[PET-OMat-S (machine-learned potential)] NiRu2Al (space group F-43m): lowest optical phonon at the zone centre (negative if imaginary) = 129.9 cm⁻¹
[PBEsol] titanium tungsten nitride TiWN (space group P4/nmm): lowest optical phonon at the zone centre (negative if imaginary) = 63.93 cm⁻¹
[PET-OMat-S (machine-learned potential)] Cu2O (space group Pn-3m), +1.5% uniaxial strain along [001]: lowest optical phonon at the zone centre (negative if imaginary) = 44.32 cm⁻¹
[PBE] Lu (space group P63/mmc), -2% uniaxial strain along [0001]: lowest optical phonon at the zone centre (negative if imaginary) = 76.88 cm⁻¹
[PET-MAD-S 1.6 (machine-learned potential)] Ag-In compound Ag₃In (space group Pmm2): lowest optical phonon at the zone centre (negative if imaginary) = 66.99 cm⁻¹
[r2SCAN] rock-salt ScAs (space group Fm-3m), +2.4% biaxial strain in the (001) plane: lowest optical phonon at the zone centre (negative if imaginary) = 198.4 cm⁻¹, resistivity from phonons at 300 K (in the basal plane) = 23.70 μΩ cm, resistivity from phonons at 300 K (along c) = 19.61 μΩ cm, electron-phonon coupling constant λ = 0.106, electrons' mean free path at 300 K = 27.69 nm; vs experiment: unstrained ScAs (Fm-3m): resistivity 219 μΩ cm (powder, 300 K, four-lead)
[PBEsol] indium gallium phosphide In₂GaP₃ (space group I4̄m2): lowest optical phonon at the zone centre (negative if imaginary) = 61.59 cm⁻¹, mean lattice thermal conductivity at 300 K = 37.06 W/(m K), lattice thermal conductivity across the c axis at 300 K = 41.55 W/(m K), mean lattice thermal conductivity at 300 K with a single isotope of each element = 37.92 W/(m K)
[PBE] CaF2-type CoSi₂: lowest optical phonon at the zone centre (negative if imaginary) = 324.0 cm⁻¹
[PET-MAD-S 1.6 (machine-learned potential)] D022 NbAl3 (space group I4/mmm), +1% uniaxial strain along [110]: lowest optical phonon at the zone centre (negative if imaginary) = 184.6 cm⁻¹
[PBEsol] Mo-Ir-Co compound MoIrCo₂ (space group P4/mmm): lowest optical phonon at the zone centre (negative if imaginary) = 117.9 cm⁻¹
[PBEsol] stishovite (SiO2) (space group P42/mnm), +1% uniaxial strain along [110]: lowest optical phonon at the zone centre (negative if imaginary) = 218.1 cm⁻¹, mean lattice thermal conductivity at 300 K = 71.68 W/(m K), lattice thermal conductivity across the c axis at 300 K = 54.31 W/(m K), lattice thermal conductivity along the c axis at 300 K = 106.4 W/(m K), mean lattice thermal conductivity at 300 K with a single isotope of each element = 73.05 W/(m K); vs experiment: unstrained SiO2 (P42/mnm): thermal conductivity 80 W/(m K) (single crystal, 295 K, time-domain thermoreflectance)
[LDA] indium telluride InTe (space group P6₃/mmc): lowest optical phonon at the zone centre (negative if imaginary) = 15.46 cm⁻¹